Simulation summary

| crystal | space group | system | method | remark | result | experiment |
|---|---|---|---|---|---|---|
| BaRhIn4 | Pmma | - | r2SCAN | - | energy above hull 17 meV/atom; cohesive energy 3.39 eV/atom; states at Fermi level 0.29 per eV per atom; unenhanced Sommerfeld coefficient 4.14 mJ/(mol K²); density 7.56 g/cm³ | - |
| Mn2WTi | Fm-3m | double counting: fixed, bands: r2scan, kelvin: 600 | r²SCAN+DMFT at 600 K with a fixed double counting | - | magnetic ions' share of the states at the poorer edge of the gap by DMFT, taken as 0 if there is no gap or a wide band sets it 0.00 %; electronic heat capacity coefficient by DMFT 2.8 mJ/(mol K²) | - |
| Fe2ScCaSi2C | Cm | - | r2SCAN | - | energy above hull 61 meV/atom; cohesive energy 5.06 eV/atom; states at Fermi level 0.34 per eV per atom; unenhanced Sommerfeld coefficient 5.67 mJ/(mol K²); density 4.24 g/cm³ | - |
| Ta2CoSe5 | Cmcm | - | r²SCAN+rVV10 | - | energy above hull 0.0 meV/atom; cohesive energy 5.19 eV/atom; states at Fermi level 0.24 per eV per atom; unenhanced Sommerfeld coefficient 4.48 mJ/(mol K²); density 7.69 g/cm³; formation energy with spin-orbit coupling -0.790 eV/atom | - |
| Ga12Cu6Ca | R-3m | - | r2SCAN | - | energy above hull 124 meV/atom; cohesive energy 3.20 eV/atom; states at Fermi level 0.27 per eV per atom; unenhanced Sommerfeld coefficient 12.3 mJ/(mol K²); density 6.79 g/cm³ | - |
| alpha-boron (B) | - | at 7.5 GPa | PET-OMAD-S (machine-learned potential) | - | entropy at 298.15 K 4.983 J/(mol K) | B (β-rhombohedral, R-3m) at ambient pressure: standard entropy = 5.86 J/(mol K) (298 K) |
| PtYGe | P-6m2 | - | r2SCAN | - | energy above hull 49 meV/atom; cohesive energy 5.75 eV/atom; states at Fermi level 0.48 per eV per atom; unenhanced Sommerfeld coefficient 3.39 mJ/(mol K²); density 9.93 g/cm³; formation energy with spin-orbit coupling -1.173 eV/atom | - |
| NiTaGe | Pnma | - | r2SCAN | - | lowest optical phonon at the zone centre (negative if imaginary) 70.55 cm⁻¹; mean linear thermal expansion coefficient at 300 K 8.346 10⁻⁶/K; mean Grüneisen parameter at 300 K 1.945; heat capacity at constant pressure at 300 K 71.67 J/(mol K); entropy at 298.15 K 95.64 J/(mol K) | - |
| Ga4PtPd3Y2 | P-4m2 | - | r2SCAN | - | energy above hull 42 meV/atom; cohesive energy 4.64 eV/atom; states at Fermi level 0.58 per eV per atom; unenhanced Sommerfeld coefficient 13.6 mJ/(mol K²); density 8.85 g/cm³; formation energy with spin-orbit coupling -0.876 eV/atom | - |
| CdCu2Rb3Cl9 | P-3m1 | - | r²SCAN+rVV10 | - | energy above hull 32 meV/atom; cohesive energy 3.14 eV/atom; states at Fermi level 0.05 per eV per atom; unenhanced Sommerfeld coefficient 1.8 mJ/(mol K²); density 3.75 g/cm³ | - |
| Co3Ni4Rh | C2/m | - | r2SCAN | - | energy above hull 52 meV/atom; cohesive energy 4.75 eV/atom; states at Fermi level 0.95 per eV per atom; unenhanced Sommerfeld coefficient 18.00 mJ/(mol K²); density 9.60 g/cm³ | - |
| Al2PtHf6 | P-62m | - | r2SCAN | - | energy above hull 0.0 meV/atom; cohesive energy 6.19 eV/atom; states at Fermi level 0.70 per eV per atom; unenhanced Sommerfeld coefficient 14.76 mJ/(mol K²); density 12.09 g/cm³; formation energy with spin-orbit coupling -0.525 eV/atom | - |
| Gd2SbI2 | P-3m1 | - | r²SCAN+rVV10 | - | energy above hull 0.0 meV/atom; cohesive energy 4.34 eV/atom; states at Fermi level 0.35 per eV per atom; unenhanced Sommerfeld coefficient 4.10 mJ/(mol K²); density 6.52 g/cm³; formation energy with spin-orbit coupling -1.472 eV/atom | - |
| zinc-blende CdS | F-43m | - | r²SCAN, quasi-harmonic to first order, at constant pressure, with the electrons' part, if any | - | heat capacity at constant pressure at 300 K by r2SCAN 46.4 J/(mol K) | CdS (wurtzite, P63mc): heat capacity = 48.6 J/(mol K) (single crystal, 298 K) |
| ZnIr4La | P-6m2 | - | r2SCAN | - | energy above hull 0.0 meV/atom; cohesive energy 6.15 eV/atom; states at Fermi level 0.72 per eV per atom; unenhanced Sommerfeld coefficient 10.20 mJ/(mol K²); density 15.33 g/cm³; formation energy with spin-orbit coupling -0.507 eV/atom | - |
| MnP-type cobalt arsenide (CoAs) | - | - | PBEsol+DMFT | - | electronic heat capacity coefficient γ 3.806 mJ/(mol K²) | Sommerfeld coefficient = 6.84 mJ/(mol K²) (from 4.5 to 7 K, from the heat capacity, on a single crystal) |
| Ni3CuSi6 | R-3m | - | r2SCAN | - | energy above hull 12 meV/atom; cohesive energy 4.90 eV/atom; states at Fermi level 0.16 per eV per atom; unenhanced Sommerfeld coefficient 3.8 mJ/(mol K²); density 5.17 g/cm³ | - |
| AlCo5Sc4 | P4/mmm | - | r2SCAN | - | energy above hull 36 meV/atom; cohesive energy 4.65 eV/atom; states at Fermi level 0.30 per eV per atom; unenhanced Sommerfeld coefficient 7.1 mJ/(mol K²); density 5.67 g/cm³ | - |
| Al6Ru5Co | Immm | - | r2SCAN | - | energy above hull 9 meV/atom; cohesive energy 5.49 eV/atom; states at Fermi level 0.79 per eV per atom; unenhanced Sommerfeld coefficient 22.2 mJ/(mol K²); density 7.72 g/cm³ | - |
| palladium ditelluride | P-3m1 | - | Eliashberg theory (on r²SCAN's linear response, with PBEsol's spin-orbit correction) | - | Sommerfeld coefficient γ in r2SCAN, with any correction for spin-orbit coupling 5.47 mJ/(mol K²); superconducting temperature by anisotropic Eliashberg theory in r2SCAN, with any correction for spin-orbit coupling 1.5 K; electron-phonon coupling λ 0.56; superconducting temperature by isotropic Eliashberg theory 1.3 K; spread of the superconducting gap over the Fermi surface in r2SCAN, with any correction for spin-orbit coupling 61 %; London penetration depth without defects in r2SCAN, with any correction for spin-orbit coupling 50 nm | Sommerfeld coefficient = 6 mJ/(mol K²) (from 0.4 to 3 K, from the normal state's heat capacity, on a single crystal), electron–phonon coupling constant = 0.59 (polycrystal, by McMillan's formula, McMillan formula with mu* = 0.13), superconducting temperature = 1.69 K (C6) |
| half-Heusler SnAuY | - | - | r2SCAN | - | vibrational entropy (50 K) 16.8 J/(mol K); vibrational entropy (100 K) 48.6 J/(mol K); vibrational entropy (200 K) 93.3 J/(mol K); vibrational entropy (298 K) 121.8 J/(mol K); vibrational entropy (600 K) 173.1 J/(mol K); vibrational entropy (1000 K) 211.2 J/(mol K) | - |
| Ga3Co2Sc2 | C2/m | - | r2SCAN | - | energy above hull 54 meV/atom; cohesive energy 4.19 eV/atom; states at Fermi level 0.47 per eV per atom; unenhanced Sommerfeld coefficient 7.70 mJ/(mol K²); density 6.44 g/cm³ | - |
| Li2In | Cmcm | - | r2SCAN | - | energy above hull 0.0 meV/atom; cohesive energy 2.21 eV/atom; states at Fermi level 0.25 per eV per atom; unenhanced Sommerfeld coefficient 1.74 mJ/(mol K²); density 3.83 g/cm³ | - |
| rubidium barium phosphate (RbBaPO4) | Pnma | - | r2SCAN | - | isochoric heat capacity (50 K) 39.9 J/(mol K); isochoric heat capacity (100 K) 77.0 J/(mol K); isochoric heat capacity (200 K) 109.2 J/(mol K); isochoric heat capacity (298 K) 128.8 J/(mol K); isochoric heat capacity (600 K) 156.8 J/(mol K); isochoric heat capacity (1000 K) 167.3 J/(mol K) | - |
| Co2NiGe2(11-20) surface | P-6m2 | 7.7 Å film | PBEsol+DMFT | not the ground state | electronic heat capacity coefficient γ 34.825 mJ/(mol K²) | - |
| FeNi2AsO6 | R3 | - | r²SCAN+U | - | isochoric heat capacity (50 K) 14 J/(mol K); isochoric heat capacity (100 K) 58 J/(mol K); isochoric heat capacity (200 K) 139 J/(mol K); isochoric heat capacity (298 K) 184 J/(mol K); isochoric heat capacity (600 K) 229 J/(mol K); isochoric heat capacity (1000 K) 242 J/(mol K) | - |
| Ga3AuPt4Ba2 | P-4m2 | - | r2SCAN | - | energy above hull 103 meV/atom; cohesive energy 4.66 eV/atom; states at Fermi level 0.41 per eV per atom; unenhanced Sommerfeld coefficient 9.8 mJ/(mol K²); density 11.37 g/cm³; formation energy with spin-orbit coupling -0.753 eV/atom | - |
| Pt4MgBa2Ge3 | P-4m2 | - | r2SCAN | - | energy above hull 97 meV/atom; cohesive energy 4.83 eV/atom; states at Fermi level 0.59 per eV per atom; unenhanced Sommerfeld coefficient 14.0 mJ/(mol K²); density 10.18 g/cm³; formation energy with spin-orbit coupling -0.790 eV/atom | - |
| glassy Zn0.53Sn0.34W0.13Ox | - | - | r²SCAN+rVV10 | a learned potential made the glass | vibrational entropy at 300 K 2.61 k_B per atom; zero-point energy 65.2 meV/atom | - |
| Pt4Ba2GeSb3 | P-4m2 | - | r2SCAN | - | energy above hull 18 meV/atom; cohesive energy 4.70 eV/atom; states at Fermi level 0.48 per eV per atom; unenhanced Sommerfeld coefficient 11.3 mJ/(mol K²); density 10.56 g/cm³; formation energy with spin-orbit coupling -0.839 eV/atom | - |
| La2MgPtO6 | P21/c | - | r2SCAN | - | isochoric heat capacity (50 K) 34 J/(mol K); isochoric heat capacity (100 K) 87 J/(mol K); isochoric heat capacity (200 K) 161 J/(mol K); isochoric heat capacity (298 K) 198 J/(mol K); isochoric heat capacity (600 K) 234 J/(mol K); isochoric heat capacity (1000 K) 244 J/(mol K) | - |
| Zn2Zr3La2 | R3m | - | r2SCAN | - | energy above hull 98 meV/atom; cohesive energy 4.08 eV/atom; states at Fermi level 0.64 per eV per atom; unenhanced Sommerfeld coefficient 10.50 mJ/(mol K²); density 6.53 g/cm³ | - |